DFT results

crystal & symmetry & case & method & remark & result & lab value \\
\hline
rhombohedral HgCdTe₂ & R3m, No. 160 & - & r²SCAN+SOC & The undoped crystal's own electrons and holes change the coefficient by 10 μV/K or more up to 10¹⁹ per cm³ at 300 K, up to 10¹⁹ at 600 K and up to 10²⁰ at 900 K, and the second set's often at heavier doping and lower temperature too. Those values, of which some even have their sign reversed, hang on the gap, and on giving electrons and holes the same relaxation time. r2SCAN can close a real gap. HSE06 gives these bands a gap of 0.32 eV & electrical conductivity per relaxation time σ/τ of the undoped material at 300 K 0.39 ×10¹⁸ per Ω m s; electrical conductivity per relaxation time σ/τ of the undoped material at 600 K 1.0 ×10¹⁸ per Ω m s; electrical conductivity per relaxation time σ/τ of the undoped material at 900 K 1.9 ×10¹⁸ per Ω m s & - \\
hexagonal MoN & P6₃/mmc, No. 194 & +2.4% biaxial strain in the (10-10) plane & DFT (PBEsol) & - & volume 10.1 Å3/atom & unstrained MoN (P63mc): volume = 10.01 Å³/atom (diffraction) \\
Ba4Bi2O & I4mm & self-trapped hole & r²SCAN+rVV10 & no self-trapped carrier was found & E_ST 0.00 eV & - \\
a-Sn₀.₄₅Zn₀.₂₃Ge₀.₂₁Si₀.₁₁O₁.₇₇ & - & - & r²SCAN with HSE06's shift & a learned potential made the glass & refractive index at 633 nm 1.893 & - \\
cubic TaRhSn & F4̄3m, No. 216 & - & r2SCAN meta-GGA & - & Pugh's ratio B/G 2.37; longitudinal acoustic velocity 4.96 km/s; transverse speed of sound 2.58 km/s; average sound velocity 2.89 km/s; T_D 320 K; minimum lattice thermal conductivity 0.78 W m⁻¹ K⁻¹ & - \\
orthorhombic SrAg₂SiSe₄(001) surface & I222, No. 23 & Ag termination above 2 Se, from the bulk band edges & r²SCAN+rVV10 & - & conduction band minimum below the vacuum level 3.93 eV & - \\
orthorhombic CaCuAs₂ & Pnma, No. 62 & - & r2SCAN meta-GGA & - & unscreened Drude plasma frequency ħω_p 3.24 eV; lowest principal unscreened plasma frequency 2.12 eV; lowest plasmon energy 15.54 eV; solar-weighted absorptance of an optically thick sample 56 %; visible light transmittance of a 10 nm film 48 %; spectral extent of optical hyperbolicity 0.00 eV & - \\
tetragonal YPd₄Au₂ & I4/mmm, No. 139 & - & r2SCAN meta-GGA & - & CIE L* 78; color coordinate a* 2; CIELAB b* 4; C* (CIELAB color) 4 & - \\
hexagonal Zr₆RuSb₂ & P6̄2m, No. 189 & - & r2SCAN meta-GGA & - & Fermi-level DOS projected onto Zr 4d orbitals (per eV per Zr atom) 1.08; Fermi-level DOS projected onto Ru 4d orbitals (per eV per Ru atom) 0.84; Fermi-level DOS projected onto Sb 5s orbitals (per eV per Sb atom) 0.009; Fermi-level DOS projected onto Sb 5p orbitals (per eV per Sb atom) 0.087 & - \\
monoclinic CaMg₁₁Al & C2/m, No. 12 & - & r2SCAN meta-GGA & - & ħω_p 4.62 eV; rms Fermi velocity ⟨v_F²⟩^(1/2) 6.99 ×10⁵ m/s; product of electrical resistivity ρ and carrier mean free path λ 17.1 ×10⁻¹⁶ Ω m²; minimum unscreened plasma frequency 4.35 eV; largest principal plasma frequency 5.08 eV; electrical resistivity times electron mean free path (ρ·λ) for transport along the best axis 14.9 ×10⁻¹⁶ Ω m² & - \\
triclinic C₆H₆BBrO₂ & P1̄, No. 2 & - & HSE06 hybrid DFT & - & calculated smallest direct gap 4.57 eV; bandgap calculated with spin–orbit coupling (SOC) 4.53 eV & - \\
Ti4TaN4 & I4/m & (001) surface & the study of adsorption in HSE06+D4 (starting from r²SCAN's structures) & - & O adsorption energy (HSE06+D4) -2.09 eV & - \\
PtAg3 & Pm-3m & -1% uniaxial strain along [001] & vdW-DF2 & - & wavenumber of the lowest-lying optical phonon at the Brillouin zone centre (negative if imaginary) 84.00 cm-1 & - \\
rhombohedral CoZr₃S₆ & R3̄, No. 148 & - & r2SCAN meta-GGA & - & magnetization M 0.17 Bohr magnetons per atom & - \\
orthorhombic Y₅Sn₂Bi₂ & Cmce, No. 64 & - & r²SCAN+rVV10 & - & Bi 6s orbital occupancy per atom 1.6; E_F-referenced center of mass of the occupied Bi 6s partial DOS -11.31 eV; Bi 6p orbital occupancy per atom 3.8; E_F-referenced center of mass of the occupied Bi 6p partial DOS -2.81 eV & - \\
Th2S5 & Pbcn & Th vacancy & r²SCAN with HSE06 band edges & further charges may be stable & ZPL position for electron capture by a center of charge -1 1.81 eV; relaxation energy E_rel (electron capture, initial charge -1) 0.24 eV; PL peak position for radiative electron capture by the -1 charge state 1.57 eV; luminescence band width at 300 K for capture of an electron by the defect with charge -1 0.26 eV & - \\
alpha-Sc & - & - & r2SCAN meta-GGA & - & atomization energy per atom 4.03 eV atom⁻¹ & cohesive energy = 3.9 eV per atom (0 K) \\
trigonal SrMg₂Bi₂ & P3̄m1, No. 164 & - & r²SCAN+rVV10 shifted to the HSE06 gap & - & ordinary refractive index at 589 nm 4.09; refractive index along the c axis at 589 nm 4.11 & - \\
orthorhombic Sr₂MnRh₂ & Immm, No. 71 & - & r2SCAN meta-GGA & - & volume 23.1 Å3/atom & - \\
tetragonal Ca₈Sb₄H₂O & I4/mmm, No. 139 & - & r2SCAN meta-GGA & - & electron density-of-states effective mass 1.2 mₑ; effective density of states for electrons at T = 300 K 3.5e+19 cm⁻³; energy offset of the second conduction band from the first 0.00 eV; hole effective mass m_h* 0.49 mₑ; density of states effective mass of holes 0.72 mₑ; effective DOS N_v (T = 300 K) 1.5e+19 cm⁻³ & - \\
tetragonal Hf₁₆Ti₁₆C₃₁S & P4/mmm, No. 123 & no spin & r2SCAN meta-GGA & - & volume 11.6 Å3/atom & - \\
Ag2CO3 & P21/m & +0.75% shear strain between [001] and [010] & r2SCAN meta-GGA & - & wavenumber of the lowest-lying optical phonon at the Brillouin zone centre (negative if imaginary) 16.55 cm-1 & - \\
tetragonal Au₂NiIn & I4/mmm, No. 139 & on the lattice of Au2AgIn & DFT-LDA & - & magnetization M 0.00 Bohr magnetons per atom & - \\
CdI2-type SnSe₂ & - & V_Se center & HSE06 hybrid DFT & further charges may be stable & transition level ε(+2/0) measured from the VBM 0.89 eV; transition level ε(+2/0) measured down from the CBM 0.41 eV & - \\